Calculated properties

In3BN2As2 [Cm]
functional: r2SCAN
density of states within about 0.2 eV of the Fermi level: 0.089 states/eV per atom

Ba3CrHf2O9 [C2/m]
functional: HSE06
computed least direct gap: 2.16 eV
computed band gap with spin-orbit coupling: 2.12 eV

C12H18BaN8O10 [C2, #5], holes
functional: r2SCAN + spin-orbit coupling
Seebeck coefficient at 600 K (doping 1e+18 per cm³): 747 μV/K
Seebeck coefficient at 600 K (doping 1e+19 per cm³): 548 μV/K
Seebeck coefficient at 600 K (doping 1e+20 per cm³): 348 μV/K
Seebeck coefficient at 600 K (doping 1e+21 per cm³): 138 μV/K

As9Se4S2 [P-1, #2]
functional: PBEsol
density of states within about 0.4 eV of the Fermi level: 0.322 states/eV per atom

double perovskite lanthanum magnesium titanate, Ti-site vacancy
functional: r2SCAN with HSE06 band edges
remark: further charges may be stable
emission width at 300 K (electron capture at charge -3): 0.59 eV

lanthanum oxytelluride [P-3m1, #164]
functional: HISS
volume: 22.4 Å³ per atom
measured: La2O2Te (I4/mmm): volume 22.26 Å³/atom (diffraction)

Ti2NbIr [P42/mmc, #131]
functional: r2SCAN
Curie Weiss temperature: 142 K

Rb4HClBr2 [P2/m, #10], -3% uniaxial strain along [001]
functional: PBEsol
lowest optical phonon at the zone centre (negative if imaginary): 33.14 cm⁻¹

Ni3ZnN [Pm-3m]
functional: isotropic Eliashberg theory in PBEsol
superconducting temperature by isotropic Eliashberg theory: 11.2 K
measured: superconducting temperature 3 K (perovskite, approximate)

Na2Hf2ZrS6 [C2/m, #12]
functional: r2SCAN
interband ε2 (3 eV): 7.3
interband ε2 (5 eV): 3.4

LaMg2(111)/MgV2O6(201)
functional: r2SCAN+rVV10
remark: this method failed a lab check: work of separation
work of separation: 3.65 J/m²

TiAl2 [P2/m, #10]
functional: r2SCAN
computed band gap: 0.00 eV

barium nickel tetrafluoride [Cmc21, #36]
functional: BLYP
electronic permittivity: 2.92

C3H8N10O4 [P-1, #2]
functional: r2SCAN+rVV10
elastic constant (C11): 27.3 GPa
elastic constant (C12): 8.8 GPa
elastic constant (C13): 15.1 GPa
elastic constant (C22): 50.4 GPa
elastic constant (C23): 16.0 GPa
elastic constant (C33): 29.6 GPa

Ba4AgCuO6 [Cmcm, #63]
functional: r2SCAN
static permittivity: 15.8

LiV2O2F3 [Cc]
functional: HSE06
computed least direct gap: 2.69 eV

V5Cr4Ni [P4/mmm, #123]
functional: r2SCAN
shear modulus: 65.2 GPa
Young's modulus: 170 GPa
Poisson ratio: 0.30
density: 6.87 g/cm³
hydrostatic bulk modulus: 145 GPa
universal anisotropy index: 0.59

ZrSnTe4 [Cmc21, #36]
functional: perturbation theory (r2SCAN)
electronic permittivity, as AMSET was given it: 12.7

Cu6AlSi [P4/mmm, #123]
functional: r2SCAN
interband ε2 (0.5 eV): 63
interband ε2 (0.75 eV): 29
interband ε2 (1 eV): 18
interband ε2 (1.25 eV): 12
interband ε2 (1.5 eV): 9.8
interband ε2 (2 eV): 9.5

amorphous Al0.8Hf0.2O1.6/4H-SiC interface
functional: r2SCAN with hybrid band edges
remark: a learned potential made the glass
hole barrier: 2.72 eV

a-(In2O3)0.515(ZnO)0.485
functional: r2SCAN+rVV10
remark: a learned potential made the glass
density: 6.583 g/cm³
Young's modulus: 107.550 GPa
mean coordination of the cations: 5.149
mean bond length: 2.115 Å
formation energy: -1.710 eV/atom

BaGa2Ge2O8 [P21/c, #14]
functional: HSEsol
remark: of the electrons alone, at long wavelengths
refractive index: 1.66
birefringence: 0.0217

NbW3Mo4 [Pmmm, #47]
functional: r2SCAN
states at the Fermi level per eV per atom of its element (Nb 4d): 0.27
states at the Fermi level per eV per atom of its element (W 5d): 0.26
states at the Fermi level per eV per atom of its element (Mo 4d): 0.50

YPd15Sn4 [P4/mmm, #123]
functional: r2SCAN
mean interband ε2 from 800 to 2500 nm: 46